{"compound": "tetragonal SnZn₂Rh₄Fe", "space_group": "P4/mmm, #123", "method": "GGA-PBEsol", "remark": "without LO-TO splitting", "highest-frequency Γ mode without LO–TO splitting [cm-1]": 251}
{"compound": "MnInTeO6", "space_group": "Pc", "method": "r2SCAN+U", "remark": "without LO-TO splitting", "highest-frequency Γ mode without LO–TO splitting [cm-1]": 770}
{"compound": "trigonal ordered Mg₀.₆₂₅Hg₀.₃₇₅S", "space_group": "P3m1, #156", "method": "r²SCAN", "remark": "without LO-TO splitting", "highest-frequency Γ mode without LO–TO splitting [cm-1]": 406}
{"compound": "Be2CdZn2S5", "space_group": "R3m", "system": "+2% biaxial strain in the (11-20) plane", "method": "GGA-PBEsol", "remark": "without LO-TO splitting", "highest-frequency Γ mode without LO–TO splitting [cm-1]": 604}
{"compound": "Mo6RhAg", "space_group": "Pm-3", "method": "GGA-PBEsol", "remark": "without LO-TO splitting", "highest-frequency Γ mode without LO–TO splitting [cm-1]": 253}
{"compound": "trigonal V₂Se₃", "space_group": "P3̄1c, #163", "method": "PET-OMat-S (machine-learned potential)", "remark": "without LO-TO splitting", "highest-frequency Γ mode without LO–TO splitting [cm-1]": 278}
{"compound": "tetragonal ordered Sn₀.₇₅Si₀.₂₅O₂", "space_group": "P4̄m2, #115", "system": "at 2.5 GPa", "method": "rigid-ion Morse (force field)", "remark": "without LO-TO splitting", "highest-frequency Γ mode without LO–TO splitting [cm-1]": 860}
{"compound": "K2HfClBr5", "space_group": "I4mm", "method": "PET-MAD-S 1.6 (machine-learned potential)", "remark": "without LO-TO splitting", "highest-frequency Γ mode without LO–TO splitting [cm-1]": 299}
{"compound": "monoclinic Ca₂N₂S", "space_group": "C2/c, #15", "method": "HSE", "remark": "without LO-TO splitting", "highest-frequency Γ mode without LO–TO splitting [cm-1]": 1629}
{"compound": "tetragonal InKTe₂", "space_group": "I4/mcm, #140", "method": "r2SCAN+rVV10", "remark": "without LO-TO splitting", "highest-frequency Γ mode without LO–TO splitting [cm-1]": 190}
{"compound": "triclinic NaBrO₂·3H₂O", "space_group": "P1̄, #2", "method": "r2SCAN+rVV10", "remark": "without LO-TO splitting", "highest-frequency Γ mode without LO–TO splitting [cm-1]": 3547}
{"compound": "Zr3As2O3", "space_group": "Cmcm", "method": "SevenNet-l3i5 (machine-learned potential)", "remark": "without LO-TO splitting", "highest-frequency Γ mode without LO–TO splitting [cm-1]": 671}
{"compound": "orthorhombic BeHg₂SeTe₂", "space_group": "Imm2, #44", "system": "at 3 GPa", "method": "r²SCAN", "remark": "without LO-TO splitting", "highest-frequency Γ mode without LO–TO splitting [cm-1]": 448}
{"compound": "V3NiGe2Si2", "space_group": "Pmm2", "method": "MACE-MPA-0 (machine-learned potential)", "remark": "without LO-TO splitting", "highest-frequency Γ mode without LO–TO splitting [cm-1]": 315}
{"compound": "trigonal PbBeNa₂P₂", "space_group": "P3m1, #156", "method": "GGA-PBEsol", "remark": "without LO-TO splitting", "highest-frequency Γ mode without LO–TO splitting [cm-1]": 565}
{"compound": "Sc3InN2", "space_group": "P63/mmc", "method": "r²SCAN", "remark": "without LO-TO splitting", "highest-frequency Γ mode without LO–TO splitting [cm-1]": 552}
{"compound": "orthorhombic PdTi martensite", "system": "+2.25% shear strain between [001] and [100]", "method": "GGA-PBEsol", "remark": "without LO-TO splitting", "highest-frequency Γ mode without LO–TO splitting [cm-1]": 249}
{"compound": "hexagonal potassium diselenide", "space_group": "P6̄2m, #189", "method": "r2SCAN+rVV10", "remark": "without LO-TO splitting", "highest-frequency Γ mode without LO–TO splitting [cm-1]": 267}
{"compound": "triclinic barium zinc pyrophosphate", "space_group": "P1̄, #2", "method": "r²SCAN", "remark": "without LO-TO splitting", "highest-frequency Γ mode without LO–TO splitting [cm-1]": 1220}
{"compound": "tetragonal zirconium silicate", "space_group": "I4̄m2, #119", "method": "GGA-PBEsol", "remark": "without LO-TO splitting", "highest-frequency Γ mode without LO–TO splitting [cm-1]": 777, "measured": "ZrSiO4 (zircon, tetragonal, I41/amd): highest zone-centre phonon 1008 cm⁻¹ (Raman spectroscopy)"}
{"compound": "ABW-type AlCsSiO₄", "method": "r²SCAN", "remark": "without LO-TO splitting", "highest-frequency Γ mode without LO–TO splitting [cm-1]": 1127}
{"compound": "trigonal In₃Fe₂", "space_group": "P3̄m1, #164", "method": "r²SCAN", "remark": "without LO-TO splitting", "highest-frequency Γ mode without LO–TO splitting [cm-1]": 232}
{"compound": "cubic ZrTlAg₃S₄", "space_group": "P4̄3m, #215", "method": "PET-OMAD-S (machine-learned potential)", "remark": "without LO-TO splitting", "highest-frequency Γ mode without LO–TO splitting [cm-1]": 385}
{"compound": "rhombohedral CrRbS₂", "space_group": "R3m, #160", "system": "+2% biaxial strain in the (10-10) plane, other dimensions held", "method": "r²SCAN", "remark": "without LO-TO splitting", "highest-frequency Γ mode without LO–TO splitting [cm-1]": 323}